Formula; Space group; System; Theory; Remark; Result; lab value
N2SiSr; P2_1/c; negative charge carriers (e⁻); HSE06 + SOC; -; "Seebeck coefficient (1e+18 cm⁻³ doping, 600 K) -493 μV K⁻¹; Seebeck coefficient (1e+19 cm⁻³ doping, 600 K) -300 μV K⁻¹; Seebeck coefficient (1e+20 cm⁻³ doping, 600 K) -147 μV K⁻¹; Seebeck coefficient (1e+21 cm⁻³ doping, 600 K) -81 μV K⁻¹"; -
K2S5; P2_12_12_1; -; r2SCAN+rVV10; -; formation energy -0.72 eV atom⁻¹; formation enthalpy -469 kJ/mol, or -0.6944 eV/atom (powder, 298.15 K, National Bureau of Standards selected value from evaluated thermochemical measurements)
Tl2GeO3; Cmc21; -; r2SCAN+rVV10; -; electron band mass 0.35 m0; -
BiScSe3; R3m; electrons; r2SCAN + SOC; The undoped crystal's own electrons and holes change the coefficient by 10 μV/K or more up to 10¹⁸ per cm³ at 600 K and up to 10¹⁹ at 900 K, and the second set's often at heavier doping and lower temperature too. Those values hang on the gap, and on giving electrons and holes the same relaxation time. r2SCAN usually makes a gap too narrow. HSE06 gives these bands a gap of 0.65 eV; "Seebeck coefficient (1e+18 cm⁻³ doping, 900 K) -42 μV K⁻¹; Seebeck coefficient (1e+19 cm⁻³ doping, 900 K) -317 μV K⁻¹; Seebeck coefficient (1e+20 cm⁻³ doping, 900 K) -185 μV K⁻¹; Seebeck coefficient (1e+21 cm⁻³ doping, 900 K) -55 μV K⁻¹"; -
HfPdSc2; P4/mmm; -; r²SCAN; -; "abs. cross section per particle volume (small sphere in water, 400–700 nm) 23 μm²/μm³; abs. cross section per particle volume (small sphere in water, 700–1350 nm) 4.4 μm²/μm³"; -
Y2Cu4InGe3; P-4m2; -; r²SCAN; -; "⟨q_Bader⟩(Y) 1.73 e; ⟨q_Bader⟩(Cu) -0.38 e; ⟨q_Bader⟩(In) 0.11 e; ⟨q_Bader⟩(Ge) -0.68 e"; -
ordered Mg0.875Zn0.125; I4/mmm; -; r²SCAN; -; B0 42 GPa; -
FeO12P3SrTi; R3c; -; r2SCAN+U; "has imaginary modes; without LO-TO splitting"; highest phonon wavenumber at q = 0 (without LO–TO splitting) 1221 1/cm; -
LiNbO3-type O3SnZn; R3c; fluorine replacing oxygen (F_O); r2SCAN with HSE06 band edges; -; "(+/0) charge transition level above the VBM 3.13 eV; (+/0) charge transition level below the CBM 0.01 eV"; -
Li2PtIn8; P4/mmm; (113) surface; r²SCAN; -; surface energy γ 0.53 J/m^2; -
CaNi2Si3; C2/m; -; r²SCAN; -; mean imaginary part of the interband dielectric function from 800 to 2500 nm 36; -
N2TaY; Pnma; -; r²SCAN; -; "CIELAB lightness L* 72; CIELAB red-green coordinate a* 4; CIE 1976 b* coordinate 10; CIELAB chroma C* 11"; -
Y2Rh4ZnGe3; P-4m2; -; r²SCAN; -; N(EF) 0.64 per eV per atom; -
BaI6SrTl2; R3; uniaxial strain ∥ [0001]: +1.5%; PBE0; -; "strong optical absorption onset E_onset at 10 μm⁻¹ 5.176 eV; reflectivity R(λ = 589 nm) 10.01 %; RI at 589 nm 1.926; k (589 nm) 0.000; RI at 193 nm 2.250; k (193 nm) 1.470"; -
LaInSnGe; Pmmm; -; r²SCAN; -; "abs. cross section per particle volume (small sphere in water, 400–700 nm) 15 μm²/μm³; abs. cross section per particle volume (small sphere in water, 700–1350 nm) 3.1 μm²/μm³"; -
La3Rh7Zn2; R-3m; -; r²SCAN; -; "energy width ΔE of the hyperbolic window 0.00 eV; mean imaginary part of the interband dielectric function from 800 to 2500 nm 58"; -